First-principles data

NiAs-type PV (P6₃/mmc) was studied in a learned potential, quasi-harmonic to first order, at constant pressure, on a structure that the potential relaxed and DFT didn't, where its heat capacity at constant pressure at 300 K by a learned potential equals 42.4 J/(mol K).
Within PET-OMAD-S (machine-learned potential), antifluorite Mg₂Sn (at a pressure of 1.5 GPa) is found to have a lowest optical phonon at the zone centre (negative if imaginary) of 195.4 cm⁻¹, a mean linear thermal expansion coefficient at 300 K of 17.85 10⁻⁶/K, a mean Grüneisen parameter at 300 K of 1.558, a heat capacity at constant pressure at 300 K of 72.30 J/(mol K) and an entropy at 298.15 K of 103.44 J/(mol K). When Mg2Sn (Fm-3m) at ambient pressure is measured, the linear thermal expansion coefficient is 15 10⁻⁶/K (293 K), the Grüneisen parameter is 1.27 (high-temperature value, thermal expansion), the heat capacity is 72.5 J/(mol K) (300 K) and the standard entropy is 24.25 cal/(mol K) (298 K).
Within PET-OMAD-S (machine-learned potential), Cs2HgO2 (I4/mmm) is found to have an entropy at 298.15 K of 220.55 J/(mol K).
Within PBEsol, MgZnF4 (I41md) is found to have a mean electronic relative permittivity of 2.266, a mean linear thermal expansion coefficient at 300 K of 8.810 10⁻⁶/K, a mean Grüneisen parameter at 300 K of 0.903, a heat capacity at constant pressure at 300 K of 126.96 J/(mol K), an entropy at 298.15 K of 132.36 J/(mol K) and a long-wavelength refractive index (mean over directions) of 1.506. Measurements on MgZnF4 (phase not stated) find a refractive index of 1.41 (single crystal, at 589 nm, along c).
RbKCl2 (P4/mmm) was studied in PBEsol, where its mean linear thermal expansion coefficient at 300 K equals 38.31 10⁻⁶/K, its mean Grüneisen parameter at 300 K equals 1.639, its heat capacity at constant pressure at 300 K equals 103.16 J/(mol K) and its entropy at 298.15 K equals 180.12 J/(mol K).
Cs₄F₅K (R3̄m) was studied in PBEsol, quasi-harmonic to first order, at constant pressure, where its heat capacity at constant pressure at 300 K by PBEsol equals 260 J/(mol K).
orthorhombic CaVO3 (Pnma) (double counting: following, kelvin: 600) was studied in PBEsol+DMFT at 600 K, paramagnetic, where its paramagnet's gap by DMFT equals 0.0 eV, its mass enhancement by DMFT equals 1.7, its electronic heat capacity coefficient γ by DMFT, per formula unit equals 9.9 mJ/(mol K²), its paramagnet's largest lasting local moment along one axis by DMFT equals 0.5 μB and its largest instantaneous local moment along one axis by DMFT equals 1.57 μB. Experiment gives CaVO3 (Pnma) a Sommerfeld coefficient of 9.25 mJ/(mol K²) (below 20 K, by heat-pulse calorimetry, on a polycrystal).
HfO₈Si₂Zr (I4̄m2) was studied in PBEsol, where its mean linear thermal expansion coefficient at 300 K equals 2.753 10⁻⁶/K, its mean Grüneisen parameter at 300 K equals 0.722, its heat capacity at constant pressure at 300 K equals 202.0 J/(mol K) and its entropy at 298.15 K equals 177.6 J/(mol K).
B20 AlPt (at a pressure of 5 GPa) was studied in PBEsol, where its lowest optical phonon at the zone centre (negative if imaginary) equals 106.0 cm⁻¹, its mean linear thermal expansion coefficient at 300 K equals 8.083 10⁻⁶/K, its mean Grüneisen parameter at 300 K equals 2.067, its heat capacity at constant pressure at 300 K equals 45.88 J/(mol K) and its entropy at 298.15 K equals 59.68 J/(mol K).
NaAlGe (P4/nmm) was studied in PBEsol with the coupling to phonons, where its Sommerfeld coefficient γ equals 1.75 mJ/(mol K²). When it is measured, the Sommerfeld coefficient is 0.441 mJ/(mol K²) (heat capacity).
Ge (at a pressure of 4.5 GPa) was studied in PBEsol, where its mean linear thermal expansion coefficient at 300 K equals 3.861 10⁻⁶/K, its mean Grüneisen parameter at 300 K equals 0.581, its heat capacity at constant pressure at 300 K equals 22.93 J/(mol K) and its entropy at 298.15 K equals 31.49 J/(mol K). Measurements on Ge (Fd-3m) at ambient pressure find a linear thermal expansion coefficient of 5.9 10⁻⁶/K (295 K), a Grüneisen parameter of 0.72 (at normal volume (V/V0 = 1)) and a standard entropy of 31.09 J/(mol K) (298.15 K, evaluated compilation). Measurements on Ge (diamond, Fd-3m) at ambient pressure find a heat capacity of 22.5 J/(mol K) (300 K).
BaGaSn (P6̄m2) was studied in r²SCAN, harmonic, at constant volume, where its harmonic heat capacity at 298 K by r2SCAN equals 72.9 J/(mol K).
α-Ti (P63/mmc) (at 5 GPa) was studied in PBEsol, where its lowest optical phonon at the zone centre (negative if imaginary) equals 123.7 cm⁻¹, its mean linear thermal expansion coefficient at 300 K equals 5.878 10⁻⁶/K, its mean Grüneisen parameter at 300 K equals 0.969, its heat capacity at constant pressure at 300 K equals 24.05 J/(mol K) and its entropy at 298.15 K equals 30.75 J/(mol K). As measured, Ti (P63/mmc) at ambient pressure has a Grüneisen parameter of 1.09, a heat capacity of 25.3 J/(mol K) and a standard entropy of 30.6 J/(mol K) (298 K). As measured, Ti (hexagonal, P63/mmc) at ambient pressure has a linear thermal expansion coefficient of 8.2 10⁻⁶/K.
TaNbSn (I4mm) was studied in PBEsol, harmonic, at constant volume, where its harmonic heat capacity at 298 K by PBEsol equals 71.4 J/(mol K).
Within PBEsol, Cd₄S₃Se (Cm) is found to have a mean linear thermal expansion coefficient at 300 K of 2.903 10⁻⁶/K, a mean Grüneisen parameter at 300 K of 0.338, a heat capacity at constant pressure at 300 K of 187.36 J/(mol K) and an entropy at 298.15 K of 306.08 J/(mol K).
B1 OZn was studied in PBEsol, where its mean linear thermal expansion coefficient at 300 K equals 13.84 10⁻⁶/K, its mean Grüneisen parameter at 300 K equals 2.141, its heat capacity at constant pressure at 300 K equals 44.22 J/(mol K) and its entropy at 298.15 K equals 48.20 J/(mol K). Measurements on OZn (Fm-3m) find a linear thermal expansion coefficient of 15.9 10⁻⁶/K (nanostructure, 298 K, X-ray powder diffraction). Measurements on OZn (P63mc) find a Grüneisen parameter of 0.81. Measurements on OZn (zincite, P63mc) find a heat capacity of 40.25 J/(mol K) (298 K) and a standard entropy of 43.9 J/(mol K) (298 K).